Calculated properties

At the HSE level, 3R-AgRhO2 shows a calculated band gap of 2.11 eV. Measurements on AgRhO2 (R-3m) find a band gap of 1.7 eV (powder, diffuse reflectance).

According to r²SCAN, triclinic Fe3 Zn2 (space group P-1, no. 2) has a resistivity times mean free path along worst axis of 13.1 ×10⁻¹⁶ Ω m² and a spin polarisation of current of 83 %.

At the r²SCAN level, cubic Cr5 Ga1 Se8 (space group F-43m, no. 216) (at 600 K) (remark: metallic, and in good metals electrons carry most of the heat; the lattice part leaves out scattering by electrons, so may be too high) shows a lattice thermal conductivity of 4.2 W/(m K), an isotopically pure lattice thermal conductivity of 4.3 W/(m K), a lattice thermal conductivity in 100 nm grains of 2.6 W/(m K), a lattice thermal diffusivity of 2.2 mm²/s, an isochoric heat capacity of 1.91 MJ/(m³ K) and a heat capacity weighted anharmonic linewidth percent of frequency of 1.6.

According to HSE, monoclinic Ca1 La2 O6 Ti1 (space group C2/m, no. 12) has a formation energy of -3.44 eV/atom.